| formula | symmetry | case | theory | remark | highest optical phonon frequency at Γ [cm-1] | expt. |
|---|---|---|---|---|---|---|
| WMo2Ni2 | I4mm | - | PET-OMat-S (machine-learned potential) | without LO-TO splitting | 244 | - |
| ZnK4Sb2 | R-3m | under biaxial strain of -2% in the (10-10) plane | PET-OMAD-S+D3(BJ) (machine-learned potential) | without LO-TO splitting | 304 | - |
| BaSnSeO6 | P312 | - | r2SCAN+D3(BJ) | without LO-TO splitting | 680 | - |
| InHf6N | R-3 | - | DFT (PBEsol) | without LO-TO splitting | 546 | - |
| TlAgSe2 | R-3m | under biaxial strain of +1.2% in the (11-20) plane | DFT (PBEsol) | without LO-TO splitting | 139 | - |
| Ta2Co3Cu | R-3m | - | SevenNet-l3i5 (machine-learned potential) | without LO-TO splitting | 351 | - |
| Cr2S3Se | P3m1 | 8 GPa | LDA+U | without LO-TO splitting | 524 | - |
| HgNO3I | Pnma | - | r2SCAN+rVV10 | without LO-TO splitting | 1381 | - |
| AgAsSe2 | R-3m | - | DFT (r2SCAN) | has imaginary modes; without LO-TO splitting | 201 | - |
| Cd2ZrF8·6H2O | C2/c | - | r2SCAN+rVV10 | without LO-TO splitting | 3478 | - |
| GaInNa2Te4 | I-42m | - | DFT (r2SCAN) | without LO-TO splitting | 217 | - |
| Sb2Si3O9 | P6_3/m | - | r2SCAN+rVV10 | without LO-TO splitting | 1085 | - |
| HfMo8 | I4/mmm | - | PET-OMat-S (machine-learned potential) | without LO-TO splitting | 266 | - |
| Ti3Mg2O8 | P31c | - | r2SCANh | without LO-TO splitting | 772 | - |
| In4NAs3 | Amm2 | under biaxial strain of -0.75% in the (001) plane | hybrid DFT (HSE06) | without LO-TO splitting | 448 | - |
| SnInAg | Ima2 | - | PET-OMAD-S (machine-learned potential) | without LO-TO splitting | 172 | - |
| Pb5S4Te | R-3m | - | DFT (PBEsol) | without LO-TO splitting | 226 | - |
| CaSrNF | R3m | - | DFT (r2SCAN) | without LO-TO splitting | 459 | - |
| PdNi2In | P4/mmm | - | PET-OMat-S (machine-learned potential) | without LO-TO splitting | 228 | - |
| In2Al2N2PAs | Pmm2 | - | MACE-MPA-0 (machine-learned potential) | doubtful: it relaxed to a cell whose proportions differ from the given one's by over 8%; without LO-TO splitting | 625 | - |
| CoTiO3 | R-3 | - | vdW-DF2 | without LO-TO splitting | 624 | highest zone-centre phonon 695 cm⁻¹ (powder, Raman spectroscopy) |
| TiZr3S8 | R-3m | 2 GPa | rVV10 | without LO-TO splitting | 332 | - |
| AlPt2Ti | P4/mmm | - | MACE-MPA-0 (machine-learned potential) | without LO-TO splitting | 294 | - |
| Cs2PbClI3 | Immm | - | DFT (PBEsol) | without LO-TO splitting | 135 | - |